r2SCAN gives Y5Au2Bi (I4/mcm) a calculated band gap E_g of 0.00 eV.
HSE06 predicts that Ba2LaCu5S6 (C2/m) has a calculated band gap E_g of 1.80 eV.
HSE06+D3(BJ) predicts that C6H8N2O2Te (P21/c) has a calculated band gap E_g of 2.63 eV.
HSE06 predicts that ZnInGaO4 (P2/m) has a calculated band gap E_g of 2.98 eV. When ZnInGaO4 (R-3m) is measured, the band gap is 3.5 eV (single crystal).
HSE06 predicts that Sr2MgBiSb (Cmc21) has a calculated band gap E_g of 1.30 eV.
HSE06 gives chalcopyrite ZnSiP2 (I-42d) a calculated band gap E_g of 1.98 eV. Experiment gives it a band gap of 2.1 eV (chalcopyrite).
HSE06 predicts that LiNb3O8 (P21/c) has a calculated band gap E_g of 4.73 eV. In experiments on it, the band gap is 3.76 eV (powder, diffuse reflectance).
HSE06 predicts that Ba2ZrGeO6 (Fm-3m) has a calculated band gap E_g of 5.60 eV.
HSE06 predicts that NiZr4O3(PO4)(P2O7)3 (P1) has a calculated band gap E_g of 2.11 eV.
SOGGA gives LiSnAs (R-3m) a calculated band gap E_g of 0.00 eV.
HSE06+D3 predicts that C14H14N4O4 (P-1) (+3% biaxial strain in the (100) plane) has a calculated band gap E_g of 3.21 eV.
HSE06+D3 predicts that GeBr3 (R-3) has a calculated band gap E_g of 3.89 eV.